- Co4 Ga3 Mn1 [#47]: r2SCAN (remark: metallic, and in good metals electrons carry most of the heat) κe at 300 K (Wiedemann–Franz, PBEsol) 39 W/m·K, K/G 1.80, longitudinal speed of sound 5.78 km s⁻¹, sound velocity vT (shear mode) 3.27 km s⁻¹, average elastic wave velocity vm 3.63 km s⁻¹, Debye characteristic temperature 476 K, minimum lattice thermal conductivity 1.3 W/m·K
- alpha-Zr [P63/mmc]: r2SCAN (remark: metallic, and in good metals electrons carry most of the heat) Wiedemann–Franz electronic thermal conductivity at 300 K 17 W/m·K, K/G 2.32, longitudinal speed of sound 4.83 km s⁻¹, sound velocity vT (shear mode) 2.53 km s⁻¹, average elastic wave velocity vm 2.83 km s⁻¹, Debye characteristic temperature 294 K, minimum lattice thermal conductivity 0.67 W/m·K [experiment: longitudinal speed of sound = 4.65 km/s (polycrystal, 293 K), transverse speed of sound = 2250 m/s (hexagonal, 298 K), mean speed of sound = 2.692 km/s (polycrystal, 298 K, Debye average of ultrasonic velocities), Debye temperature = 290 K (compiled low-temperature limit)]